Computed values

* ordered Hf1.5Ti0.5Fe in Amm2: PET-OMat-S (machine-learned potential) bulk modulus 124 GPa
* RbMo3Se3(0001) surface in P63/m, slab thickness = 8.9 Å: HISS+SOC calculated bandgap 0.7 eV
* C12H11ClN4O in P-1: r2SCAN+SOC spin splitting of the valence band 0.00 meV, valence-band spin-splitting constant 0.00 eV Å, spin splitting of the conduction band 0.00 meV, k-linear conduction-band spin-splitting coefficient 0.00 eV Å
* Hg2SiTe4 in I-42m: LDA wavenumber of the lowest-lying optical phonon at the Brillouin zone centre (negative if imaginary) 38.79 cm-1
* AuAl5S8 in F-43m: r2SCAN highest phonon frequency ω_max 485 cm-1, phonon band center 263 cm-1, Debye temperature θ_D from the average phonon frequency 504 K, maximum phonon gap width Δω_max 23 cm-1, E_ZPE 48.9 meV per atom, constant-volume specific heat capacity at 298 K 0.511 J/(g K)
* Zr2Co5B4 in Fmmm: r2SCAN principal EFG component V_zz at the Zr site 5.14 ×10²¹ V/m², electric field gradient asymmetry η at the zirconium nucleus 0.15, absolute value of eQV_zz/h at the zirconium nucleus 21.9 MHz, highest nuclear quadrupole resonance frequency of zirconium 6.53 MHz, principal EFG component V_zz at the B site 0.93 ×10²¹ V/m², electric field gradient asymmetry η at the boron nucleus 0.68
* Y2MgSe4 in Pnma: r2SCAN+rVV10 enthalpy of formation -2.0 eV atom⁻¹
* Bi2Te2S(0001) (R-3m) on a HfO2(101) (P42/nmc) substrate: r2SCAN+rVV10 separation work 0.32 J m-2, minimum atom–atom distance between film and substrate 3.23 Å, interface dipole barrier -0.21 eV
* CrFe2GaC in P4/mmm: r2SCAN Fermi-level DOS projected onto Cr 3d orbitals (per eV per Cr atom) 1.03, Fermi-level DOS projected onto Fe 3d orbitals (per eV per Fe atom) 0.80, Fermi-level DOS projected onto Ga 4s orbitals (per eV per Ga atom) 0.012, Fermi-level DOS projected onto Ga 4p orbitals (per eV per Ga atom) 0.091, Fermi-level DOS projected onto C 2p orbitals (per eV per C atom) 0.055
* SrMgSn in P-62m: r2SCAN modulus of elasticity in shear 32.0 GPa, E-modulus 75.6 GPa, Poisson ratio 0.18, volumetric mass density 4.30 g/cm³, hydrostatic bulk modulus 39.3 GPa, universal anisotropy index A^U 0.07
* C4H3Br3N2 in P-1: r2SCAN+rVV10 volume 15 Å^3/atom [expt.: volume = 15.91 Å³/atom (173 K, diffraction)]
* Ag(111) bonded to scheelite-type LiYF4(112): r2SCAN+rVV10 (remark: this method failed a lab check: a work of adhesion's change between two substrates) ideal work of separation (W_sep) 0.40 J m-2, min(W_sep, 2γ_metal) 0.40 J m-2, Young contact angle θ_Y 133 °
* Ti6Ir5(010) surface in Cmmm, slab thickness = 6.3 Å: PBEsol surface energy per unit area 2.2 J m-2
* AgNi(O2)2 in P-1: r2SCAN+U principal EFG component V_zz at the Ag site -3.18 ×10²¹ V/m², electric field gradient asymmetry η at the silver nucleus 0.29, principal EFG component V_zz at the Ni site -1.70 ×10²¹ V/m², electric field gradient asymmetry η at the nickel nucleus 0.27, absolute value of eQV_zz/h at the nickel nucleus 6.65 MHz, highest nuclear quadrupole resonance frequency of nickel 3.36 MHz
* ScRuIrSi2 in I-4m2: r2SCAN ε_2^inter(0.5 eV) 15, ε_2^inter(0.75 eV) 31, ε_2^inter(1 eV) 30, ε_2^inter(1.25 eV) 9.2, ε_2^inter(1.5 eV) 8.9, ε_2^inter(2 eV) 16
* K2H2Se in C2/c: r2SCAN shifted to the HSE06 gap n(589 nm) at 33° from c 1.85, real part of the refractive index for E ∥ b at 589 nm 1.90, refractive index for 589 nm light polarised at an angle of 54° to the a-axis 1.91
* La2RhPtGe4 in Amm2: r2SCAN bulk modulus 107 GPa
* Bi2S3 (bismuth(III) sulfide) in R-3c: LDA volume 27 Å^3/atom [expt.: Bi2S3 (Pnma): volume = 25.36 Å³/atom (diffraction)]
* C20H15N3O2 in P-1: HSE06 calculated bandgap 3.3 eV
* ZnGa6Sn2 in C2/m, 119Sn Mössbauer spectrum: r2SCAN chemical isomer shift of tin relative to SnO2 or CaSnO3 2.26 mm/s, quadrupolar splitting for Sn 0.36 mm/s, principal EFG component V_zz at the Sn site -4.36 ×10²¹ V/m², electric field gradient asymmetry η at the tin nucleus 0.10
* NiPd8Au2 in P-1: r2SCAN N(E_F) 0.87 per eV per atom
* SrZrO3(010) (Pnma)/BaTiO3(100) (P4mm) stack: r2SCAN+rVV10 with HSE06 band edges VBO (SrZrO3 relative to BaTiO3) -0.48 eV, CBO (SrZrO3 relative to BaTiO3) 1.53 eV
* zircon-type lutetium orthophosphate: r2SCAN volume 11 Å^3/atom [expt.: volume = 11.45 Å³/atom (diffraction)]
* SnP3O9 in P312: r2SCAN 5s-projected electron count per Sn site in the occupied bands 1.2, occupied Sn 5s band center relative to the valence band maximum -4.09 eV, 5p-projected electron count per Sn site in the occupied bands 0.8, occupied Sn 5p band center relative to the valence band maximum -6.24 eV, 3p-projected electron count per P site in the occupied bands 1.1, occupied P 3p band center relative to the valence band maximum -6.88 eV